DFT results

[r2SCAN meta-GGA] ScCoIrGa (F-43m) (remark: metallic, and in good metals electrons carry most of the heat): electronic thermal conductivity by Wiedemann Franz at 300 K = 76 W/(m K), bulk over shear modulus = 2.20, longitudinal sound speed = 4.88 km/s, transverse sound speed = 2.59 km/s, mean sound speed = 2.90 km/s, Debye temperature = 355 K, minimum lattice thermal conductivity = 0.95 W/(m K)
[r2SCAN meta-GGA] fct iron platinum (remark: metallic, and in good metals electrons carry most of the heat): electronic thermal conductivity by Wiedemann Franz at 300 K (PBEsol) = 190 W/(m K), bulk over shear modulus = 2.46, longitudinal sound speed = 4.74 km/s, transverse sound speed = 2.43 km/s, mean sound speed = 2.72 km/s, Debye temperature = 337 K, minimum lattice thermal conductivity = 0.92 W/(m K); vs lab value: FePt (L1_0, P4/mmm): Debye temperature = 340 K (correlated Debye model)
[r2SCAN meta-GGA] LaNiGe (P-6m2) (remark: metallic, and in good metals electrons carry most of the heat): electronic thermal conductivity by Wiedemann Franz at 300 K (PBEsol) = 11 W/(m K), bulk over shear modulus = 3.57, longitudinal sound speed = 4.25 km/s, transverse sound speed = 1.92 km/s, mean sound speed = 2.16 km/s, Debye temperature = 232 K, minimum lattice thermal conductivity = 0.59 W/(m K)
[r2SCAN meta-GGA] Mg3Ir2ZnSi2 (P3m1) (remark: metallic, and in good metals electrons carry most of the heat): electronic thermal conductivity by Wiedemann Franz at 300 K = 76 W/(m K), bulk over shear modulus = 1.65, longitudinal sound speed = 5.53 km/s, transverse sound speed = 3.21 km/s, mean sound speed = 3.56 km/s, Debye temperature = 420 K, minimum lattice thermal conductivity = 1.0 W/(m K)
[r2SCAN meta-GGA] Ag4 Mg1 Y5 (P4/mmm) (remark: metallic, and in good metals electrons carry most of the heat): electronic thermal conductivity by Wiedemann Franz at 300 K = 25 W/(m K), bulk over shear modulus = 2.32, longitudinal sound speed = 4.03 km/s, transverse sound speed = 2.11 km/s, mean sound speed = 2.36 km/s, Debye temperature = 241 K, minimum lattice thermal conductivity = 0.54 W/(m K)
[r2SCAN meta-GGA] Ca2PtGe3 (P6/mmm) (remark: metallic, and in good metals electrons carry most of the heat): electronic thermal conductivity by Wiedemann Franz at 300 K = 22 W/(m K), bulk over shear modulus = 1.56, longitudinal sound speed = 4.58 km/s, transverse sound speed = 2.69 km/s, mean sound speed = 2.98 km/s, Debye temperature = 318 K, minimum lattice thermal conductivity = 0.71 W/(m K); vs lab value: Debye temperature = 305 K (calorimetric, specific heat)
[r2SCAN meta-GGA] Cu6 Sn5 Y3 (Immm) (remark: metallic, and in good metals electrons carry most of the heat): electronic thermal conductivity by Wiedemann Franz at 300 K = 24 W/(m K), bulk over shear modulus = 1.79, longitudinal sound speed = 4.63 km/s, transverse sound speed = 2.62 km/s, mean sound speed = 2.91 km/s, Debye temperature = 323 K, minimum lattice thermal conductivity = 0.76 W/(m K)
[r2SCAN meta-GGA] Al4 Sc1 Ti2 (I4/mmm) (remark: metallic, and in good metals electrons carry most of the heat): electronic thermal conductivity by Wiedemann Franz at 300 K = 25 W/(m K), bulk over shear modulus = 1.46, longitudinal sound speed = 7.70 km/s, transverse sound speed = 4.61 km/s, mean sound speed = 5.10 km/s, Debye temperature = 585 K, minimum lattice thermal conductivity = 1.4 W/(m K)
[r2SCAN meta-GGA] Al1 Co4 Fe2 Si1 (R-3m) (remark: metallic, and in good metals electrons carry most of the heat): electronic thermal conductivity by Wiedemann Franz at 300 K (PBEsol) = 120 W/(m K), bulk over shear modulus = 1.76, longitudinal sound speed = 7.17 km/s, transverse sound speed = 4.07 km/s, mean sound speed = 4.53 km/s, Debye temperature = 604 K, minimum lattice thermal conductivity = 1.7 W/(m K)
[r2SCAN meta-GGA] B1 Nb2 Sn1 (P63/mmc) (remark: metallic, and in good metals electrons carry most of the heat): electronic thermal conductivity by Wiedemann Franz at 300 K (PBEsol) = 39 W/(m K), bulk over shear modulus = 1.94, longitudinal sound speed = 5.83 km/s, transverse sound speed = 3.22 km/s, mean sound speed = 3.59 km/s, Debye temperature = 420 K, minimum lattice thermal conductivity = 1.1 W/(m K)
[r2SCAN meta-GGA] In1 N1 Zr2 (P63/mmc) (remark: metallic, and in good metals electrons carry most of the heat): electronic thermal conductivity by Wiedemann Franz at 300 K = 23 W/(m K), bulk over shear modulus = 1.66, longitudinal sound speed = 5.90 km/s, transverse sound speed = 3.42 km/s, mean sound speed = 3.79 km/s, Debye temperature = 435 K, minimum lattice thermal conductivity = 1.1 W/(m K)
[r2SCAN meta-GGA] NiAs-type PtSn (P63/mmc), at 300 K (remark: metallic, and in good metals electrons carry most of the heat; the lattice part leaves out scattering by electrons, so may be too high): electronic thermal conductivity by Wiedemann Franz at 300 K = 96 W/(m K), lattice thermal conductivity (a) = 4.0 W/(m K), lattice thermal conductivity (b) = 4.0 W/(m K), lattice thermal conductivity (c) = 4.5 W/(m K)
[r2SCAN meta-GGA] C1 In2 Ni6 (Fm-3m) (remark: metallic, and in good metals electrons carry most of the heat): electronic thermal conductivity by Wiedemann Franz at 300 K = 39 W/(m K), bulk over shear modulus = 3.44, longitudinal sound speed = 5.19 km/s, transverse sound speed = 2.38 km/s, mean sound speed = 2.68 km/s, Debye temperature = 350 K, minimum lattice thermal conductivity = 1.1 W/(m K)